Computed values

- CaCuIn [P-62m]: r2SCAN intensity reflection coefficient at 450 nm 47 %, intensity reflection coefficient at 550 nm 66 %, intensity reflection coefficient at 633 nm 65 %, intensity reflection coefficient at 650 nm 65 %
- HfOS [P213], Nb on Hf's site: r²SCAN with HSE06 band edges (+1/0) charge transition level above the VBM 2.13 eV, (+1/0) charge transition level below the CBM 1.88 eV, (0/-1) charge transition level above the VBM 2.59 eV, (0/-1) charge transition level below the CBM 1.42 eV
- K2TiTeO6 [Fm-3m], constrained to the K2HfTeO6 lattice: PBEsol (remark: doubtful: two programs disagree under PBEsol) lowest zone-center optical phonon frequency (negative if imaginary) 104.0 1/cm
- BiSbTe2 [P3m1]: r²SCAN+rVV10 perceptual lightness L* 84, a* -1, CIELAB yellow-blue coordinate b* -1, CIELAB chroma C* 1
- F-43m GaAs(100) on Pmc21 AlInN2(100) [wurtzite (11-20)]: r²SCAN+rVV10 interfacial work of separation 1.81 J/m², minimum atom–atom distance between film and substrate 1.91 Å, dipole-induced potential shift at the interface 0.12 eV
- YCuS2 [P2/m]: r2SCAN B0 71 GPa
- NaHoS2 [R-3m], hole carriers: HSE06 Seebeck coefficient (1e+18 cm⁻³ doping, 900 K) 761 uV/K, Seebeck coefficient (1e+19 cm⁻³ doping, 900 K) 563 uV/K, Seebeck coefficient (1e+20 cm⁻³ doping, 900 K) 366 uV/K, Seebeck coefficient (1e+21 cm⁻³ doping, 900 K) 182 uV/K
- TlHgGaF6 [P312], In substituting for Tl, 25% In: r²SCAN+rVV10+SOC calculated widest band gap in the vicinity of the Fermi level 1.733 eV, calculated ε(lowest unoccupied) − ε(highest occupied) 1.733 eV
- C19H18N2O [Cc]: r²SCAN+rVV10 mean C Bader volume 10.5 Å³, mean H Bader volume 6.1 Å³, mean O Bader volume 16.5 Å³, mean N Bader volume 12.9 Å³
- Sc2CO [R-3m]: r2SCAN plasma energy ħω_p 0.48 eV, √⟨v_F²⟩ 2.34 ×10⁵ m/s, ρ0λ product 558 ×10⁻¹⁶ Ω m², smallest intraband plasma frequency 0.43 eV, maximum plasma energy ħω_p 0.50 eV, ρλ product along the best axis 523 ×10⁻¹⁶ Ω m²
- Pt5Ag3 [R-3m]: PBEsol (remark: without LO-TO splitting) ω_max(Γ) 220 1/cm
- Ca3Zn2Sn4 [C2/m]: r2SCAN density of states at the Fermi level with spin-orbit coupling 0.18 per eV per atom
- Mg2Cd4Se5S [P1], on the lattice of Mg2Hg4Se5S: HSE06 calculated minimum direct energy gap 2.124 eV, mh* (harmonic average over directions) 0.376 m_0
- NbRhPd2 [I4/mmm]: r2SCAN intensity reflection coefficient at 450 nm 65 %, intensity reflection coefficient at 550 nm 62 %, intensity reflection coefficient at 633 nm 62 %, intensity reflection coefficient at 650 nm 61 %
- Fe2NbSb [P-4m2]: r²SCAN+rVV10 volume per atom 16 Å³/atom
- GaAl2PSb2 [Cm], neutral interstitial Sb, supercell size: 30 atoms: r2SCAN largest displacement magnitude among host-lattice atoms 1.478 Å
- Pd6Ga2Al [P4_2/mnm]: r2SCAN intensity reflection coefficient at 450 nm 51 %, intensity reflection coefficient at 550 nm 55 %, intensity reflection coefficient at 633 nm 61 %, intensity reflection coefficient at 650 nm 62 %
- IrPt2Al2 [P-3m1], at a pressure of 20 GPa: WC volume per atom 14 Å³/atom
- Ni3Sn4 [R-3m]: r2SCAN DOS at the Fermi level 0.35 per eV per atom
- Pd3In2 [P-3m1]: PBEsol formation energy -0.4 eV atom⁻¹
- Sr2Pt3Zn [P6_3/mmc]: r2SCAN wavelength at the reflectance minimum 660 nm, reflectance at the dip minimum 46 %
- Sr2MgGe2O7 [P-421m]: GW (G0W0@r²SCAN) calculated VBM–CBM gap 6.7 eV
- Ca2RhGe2 [P4/mbm]: r2SCAN principal EFG component Vzz at the Ca site -1.64 ×10²¹ V/m², quadrupole asymmetry parameter for calcium 0.42, abs(CQ) for Ca 1.62 MHz, highest ν_NQR(Ca) 0.341 MHz, principal EFG component Vzz at the Rh site 8.06 ×10²¹ V/m², quadrupole asymmetry parameter for rhodium 0.00
- Ni5AgSe [P4/mmm]: r²SCAN+rVV10 density of electronic states g(E) within roughly 0.2 eV on either side of the Fermi level 0.974 states/eV per atom
- ZnInGaSeS3 [P1]: r2SCAN (remark: without LO-TO splitting) ω_max(Γ) 345 1/cm
- K2PaU2Se6 [C2/m]: r²SCAN+rVV10 shifted to the HSE06 gap nb(589 nm) 1.88, real part of the refractive index at 589 nm with the electric field 7° off the a axis 1.98, refractive index (589 nm, nearly ⊥ ab plane) 2.28
- RbCeP2S6 [P2_1/c]: r²SCAN+rVV10 energy above the convex hull 0.0 meV atom⁻¹, cohesive energy (E_coh) 4.24 eV atom⁻¹, ρ 3.23 g/cc
- Cd3ZnSTe3 [R3m]: HSE06 (remark: doubtful: it includes the strain energy of another functional's geometry) formation energy -0.6 eV atom⁻¹
- MgHgZn2TeSe3 [Cm], -1.5% isotropic strain within the (001) plane: PBEsol mh* (harmonic average over directions) 0.198 m_0, strain energy per atom 2.182 meV atom⁻¹, avg. in-plane stress (+ = tension) -0.859 GPa
- SrZnSn(PO4)2 [P-1]: r2SCAN B/G 1.67, longitudinal sound velocity 4.32 km s⁻¹, transverse sound velocity 2.49 km s⁻¹, mean sound velocity vm 2.77 km s⁻¹, T_Debye 339 K, minimum lattice thermal conductivity 0.88 W m⁻¹ K⁻¹
- Fr2LuAgI5Br [I4mm]: r2SCAN electron effective mass m* 0.25 m_0
- Sr2FeTaO6 [P4/mmm], +2% isotropic strain within the (001) plane: vdW-DF-cx (remark: doubtful) volume per atom 13 Å³/atom; vs experimental value: unstrained Sr2FeTaO6 (P21/c): volume = 12.57 Å³/atom (diffraction)